{"formula": "RbTmS2(0001) deposited on Gd3GaO6(110)", "xc": "r2SCAN+rVV10", "work of separation W_sep [J/m2]": 0.559, "shortest interfacial contact distance [angstrom]": 2.68, "interface dipole [eV]": -1.11}
{"formula": "zinc-blende AlAs", "case": "Si_{Al}-Te_{As}", "xc": "r²SCAN", "(0/+2) CTL above the VBM [eV]": 1.08}
{"formula": "BeIn5O8", "sg": "No. 216", "xc": "MACE-MPA-0 (machine-learned potential)", "longitudinal sound velocity v_l (polycrystalline) [km s⁻¹]": 5.206, "transverse elastic wave velocity in the polycrystal [km s⁻¹]": 2.650, "θ_D from elastic constants [K]": 376.4}
{"formula": "RhPb2", "sg": "No. 64", "xc": "GGA-PBEsol", "atomic volume [Å3/atom]": 22.6, "experiment": "RhPb2 (I4/mcm): volume = 21.64 Å³/atom (diffraction)"}
{"formula": "Rb2TeI4Br2", "sg": "No. 12", "xc": "r2SCAN+rVV10 shifted to the HSE06 gap", "calculated onset–gap separation (E_onset − E_gap) [eV]": 0.32, "E_onset (direct absorption, α = 10/μm) [eV]": 2.46, "coefficient of direct absorption for 589 nm light [per μm]": 0.00, "theoretical maximum power conversion efficiency of a 0.5 μm thick solar cell from direct absorption [%]": 12.8}
{"formula": "Hf2Zn2C", "sg": "No. 166", "xc": "r²SCAN", "bulk modulus K [GPa]": 110}
{"formula": "Sc2WRu5Si2", "sg": "P4/mbm", "xc": "r²SCAN", "EFG tensor eigenvalue V_zz for Sc [×10²¹ V/m²]": -1.61, "asymmetry parameter η of the Sc EFG tensor": 0.85, "magnitude of the Sc quadrupole coupling constant [MHz]": 8.56, "highest Sc NQR frequency [MHz]": 1.69, "EFG tensor eigenvalue V_zz for W [×10²¹ V/m²]": -0.04, "EFG tensor eigenvalue V_zz for Si [×10²¹ V/m²]": 0.10}
{"formula": "YMg2Au3", "sg": "No. 164", "xc": "r²SCAN", "average Bader volume of Y [Å³]": 14.9, "average Bader volume of Mg [Å³]": 6.1, "average Bader volume of Au [Å³]": 30.4}
{"formula": "Al4B2N4AsP", "sg": "No. 8", "xc": "r2SCAN+D3(BJ)-ATM", "electron effective mass [m_e]": 0.32}
{"formula": "chalcopyrite AgGaSe2", "sg": "I-42d", "xc": "at 0 K, r2SCAN", "max. clamped EO coefficient r_ij [pm/V]": 4.76, "maximum ratio of clamped n³r to the dielectric constant in the field direction [pm/V]": 9.70, "clamped n³r along the optimal direction [pm/V]": 102.9}
{"formula": "TiGeF6", "sg": "No. 225", "xc": "r2SCAN+U", "electron effective mass [m_e]": 21.00}
{"formula": "lanthanum chromite (001) deposited on silicon carbide (110) (F-43m)", "xc": "r2SCAN+rVV10", "work of separation W_sep [J/m2]": 3.69, "shortest interfacial contact distance [angstrom]": 1.67, "interface dipole [eV]": -1.77}
{"formula": "Gd5O4(TeO3)2Br3", "sg": "No. 12", "xc": "r²SCAN", "m*_DOS (electrons) [m_e]": 3.1, "effective density of states in the conduction band at room temperature [per cm³]": 1.4e+20, "energy of the next same-spin conduction band above the lowest conduction band [eV]": 0.04, "effective mass (holes) [m_e]": 3.4, "m_dh* [m_e]": 5.2, "N_v at room temperature [per cm³]": 3e+20}
{"formula": "Li2Fe3O5", "sg": "No. 52", "xc": "r2SCAN+U", "largest local moment [Bohr magnetons]": 3.71, "saturation magnetization [T]": 0.00, "E(lowest non-FM order) − E(FM) [meV per magnetic atom]": -206}
{"formula": "Ta3W", "sg": "R-3m", "xc": "r²SCAN", "EFG tensor eigenvalue V_zz for Ta [×10²¹ V/m²]": -7.72, "asymmetry parameter η of the Ta EFG tensor": 0.10, "magnitude of the Ta quadrupole coupling constant [MHz]": 592, "highest Ta NQR frequency [MHz]": 127, "EFG tensor eigenvalue V_zz for W [×10²¹ V/m²]": -5.28, "asymmetry parameter η of the W EFG tensor": 0.00}
{"formula": "BeGa2Se4", "sg": "No. 31", "xc": "DD-r2SCANH with spin-orbit coupling", "calculated electronic band gap [eV]": 2.73}
{"formula": "Zr4GaB", "sg": "No. 124", "xc": "PET-OMAD-S (machine-learned potential)", "E_form [eV/atom]": -0.43}
{"formula": "Cd2Zn2Se3Te", "sg": "No. 5", "case": "(001) in-plane biaxial strain of +1%", "xc": "HSE", "electron effective mass [m_e]": 0.11}
{"formula": "Ti2GaC", "sg": "R-3m", "case": "neutral Ga-on-C antisite, 28-atom cell, from the pure elements", "xc": "r2SCAN+SOC", "remark": "doubtful: it includes the strain energy of another functional's geometry", "formation energy [eV]": 4.91}
{"formula": "Li2CuVSe2S2", "sg": "No. 3", "xc": "r²SCAN", "volumetric mass density [g/cm3]": 2.92, "E_hull (compound itself excluded from the hull) [meV per atom]": 18, "cohesive energy [eV/atom]": 3.85}
{"formula": "Li3FeN2", "sg": "No. 72", "xc": "HSE", "calculated minimum direct band gap [eV]": 3.40}
{"formula": "RbCaBr3", "sg": "Pnma", "xc": "r2SCAN+rVV10", "rigidity modulus [GPa]": 10.1, "elastic modulus (E) [GPa]": 26.5, "Poisson ratio (ν)": 0.30, "volumetric mass density [g/cm3]": 3.55, "bulk modulus B [GPa]": 22.2, "universal elastic anisotropy index": 0.68}
{"formula": "chalcopyrite CdSnP2", "sg": "I-42d", "case": "Sn vacancy", "xc": "r2SCAN+rVV10 with HSE06 band edges", "(+1/+2) CTL above the VBM [eV]": 0.08, "(+1/+2) CTL below the CBM [eV]": 1.12, "(0/+1) CTL above the VBM [eV]": 0.30, "(0/+1) CTL below the CBM [eV]": 0.90}
{"formula": "LaNi2RuGa4", "sg": "No. 166", "xc": "r²SCAN", "single-crystal elastic constant C11 [GPa]": 219, "single-crystal elastic constant C12 [GPa]": 77.9, "single-crystal elastic constant C13 [GPa]": 68.7, "single-crystal elastic constant C33 [GPa]": 159, "single-crystal elastic constant C44 [GPa]": 64.4, "single-crystal elastic constant C14 [GPa]": -30.6}
{"formula": "Cr6AgSe8", "sg": "R-3", "xc": "HSE", "density of states within about 0.4 eV of the Fermi energy [states/eV per atom]": 0.301}
{"formula": "Sr3BiN", "sg": "No. 221", "case": "La_{Sr} center", "xc": "r2SCAN+rVV10 with HSE06 band edges", "(0/+1) CTL above the VBM [eV]": 0.92, "(0/+1) CTL below the CBM [eV]": 0.01}
{"formula": "Cu3Sn", "sg": "P63/mmc", "case": "+1.5% shear strain between [1-100] and [11-20]", "xc": "GGA-PBEsol", "remark": "without LO-TO splitting", "highest-frequency Γ mode without LO–TO splitting [cm^-1]": 229}
{"formula": "In0.25Al0.75P/GaAs0.75P0.25 on GaAs(110)", "xc": "HSE06+SOC", "barrier height for electrons going from In0.25Al0.75P to GaAs0.75P0.25 [eV]": 0.074, "barrier height for holes going from In0.25Al0.75P to GaAs0.75P0.25 [eV]": -0.760, "calculated band gap of In0.25Al0.75P [eV]": 2.154, "calculated band gap of GaAs0.75P0.25 [eV]": 1.468}
{"formula": "ScAlO3", "sg": "No. 194", "xc": "DD-RSH-CAM", "calculated electronic band gap [eV]": 7.58}
{"formula": "LaAuSO2", "sg": "No. 4", "case": "-3.6% (001) biaxial strain, out-of-plane dimension fixed", "xc": "r²SCAN", "ΔE vs. the undeformed cell [meV per atom]": 20.53, "average of the two in-plane principal stresses (tension taken as positive) [GPa]": -4.821}
{"formula": "Pm-3m SrMg(110) on Pbcn Rh2S3(100)", "xc": "r2SCAN+rVV10 with HSE06 band edges", "remark": "this method failed a lab check: a barrier's change between two metals on one substrate", "n-type SBH [eV]": 0.450, "p-type SBH [eV]": 0.695}
{"formula": "C7H6CuN4", "sg": "No. 63", "xc": "r2SCAN+rVV10", "EFG tensor eigenvalue V_zz for Cu [×10²¹ V/m²]": 1.79, "asymmetry parameter η of the Cu EFG tensor": 0.32, "magnitude of the Cu quadrupole coupling constant [MHz]": 9.54, "highest Cu NQR frequency [MHz]": 4.85, "EFG tensor eigenvalue V_zz for N [×10²¹ V/m²]": 6.47, "asymmetry parameter η of the N EFG tensor": 0.30}